Computed values

[DFT (r2SCAN)] Hf₆FeAl₂ (space group P-62m, hexagonal): calculated band gap E_g = 0.00 eV
[r²SCANh] Cs₄TlZr₇Ti₄Nb₇O₄₂ (space group P1, triclinic): calculated band gap E_g = 4.48 eV
[hybrid DFT (HSE06)] C₁₂H₃₀Cl₂N₂NiO₆ (space group P-1, triclinic): calculated band gap E_g = 5.23 eV
[GW (G0W0 from r²SCAN)] Ba₂SrIrO₆ (space group C2/m, monoclinic): calculated band gap E_g = 1.74 eV
[hybrid DFT (HSE06)] Na₂Mn₂GeS₆ (space group C2/m, monoclinic): calculated band gap E_g = 1.82 eV
[HISS] ZrPd₆Ga (space group Amm2, orthorhombic), (001) biaxial strain, ε = +0.5%: calculated band gap E_g = 0.00 eV
[vdW-DF3-opt2] half-Heusler LiCdP: calculated band gap E_g = 0.57 eV; vs expt.: band gap = 1.3 eV (half-Heusler)
[AM05] ordered Cd₀.₆Hg₀.₄Se (space group R3m, rhombohedral): calculated band gap E_g = 0.00 eV
[r²SCAN+U] MgMnF₆ (space group R-3, rhombohedral): calculated band gap E_g = 3.56 eV
[DD-RSH-CAM] Sr₂BiNbO₆ (space group C2/m, monoclinic): calculated band gap E_g = 3.64 eV
[HISS] NbCrTe₅(001) surface (space group P2₁/m, monoclinic), film 20.1 angstroms in thickness: calculated band gap E_g = 0.00 eV
[HSE06+D3] Tl₄In₂Se₅ (space group P31m, trigonal): calculated band gap E_g = 0.87 eV
[DFT (r2SCAN)] Tl₃Rh₃NpS₈ (space group R-3m, rhombohedral): calculated band gap E_g = 0.00 eV
[r²SCAN+rVV10] Cs₃ZrTeI₅ (space group Cmmm, orthorhombic): calculated band gap E_g = 1.35 eV
[hybrid DFT (HSE06)] CaAsO₃ (space group Cmcm, orthorhombic): calculated band gap E_g = 0.00 eV
[GW (G0W0 from r²SCAN)] SrAs (space group P-62m): calculated band gap E_g = 1.19 eV
[r²SCAN+D3(BJ)] P (space group P-3m1), sheet, 1 layer: calculated band gap E_g = 2.18 eV; vs expt.: P (Cmce): optical gap = 0.83 eV (nanostructure, 3 layers, 77 K, polarised reflectance)
[hybrid DFT (HSE06)] Sc6TeO12 (space group R-3), at 8 GPa: calculated band gap E_g = 5.77 eV
[hybrid DFT (HSE06)] C₅H₄BrClCuN (space group P2₁/c, monoclinic): calculated band gap E_g = 2.75 eV
[LDA+SOC] CdPSe₂S (space group C2/m, monoclinic): calculated band gap E_g = 1.07 eV
[WC] ordered WGe₀.₅Si₀.₅ (space group Fm-3m, cubic): calculated band gap E_g = 0.00 eV
[r²SCAN+rVV10] BiInTe (space group P-3m1, trigonal): calculated band gap E_g = 0.00 eV
[hybrid DFT (HSE06)] LiEuH3 (space group Pm-3m): calculated band gap E_g = 0.73 eV
[hybrid DFT (HSE06)] C₈H₂CdCl₂O₄ (space group P2₁/c, monoclinic): calculated band gap E_g = 3.85 eV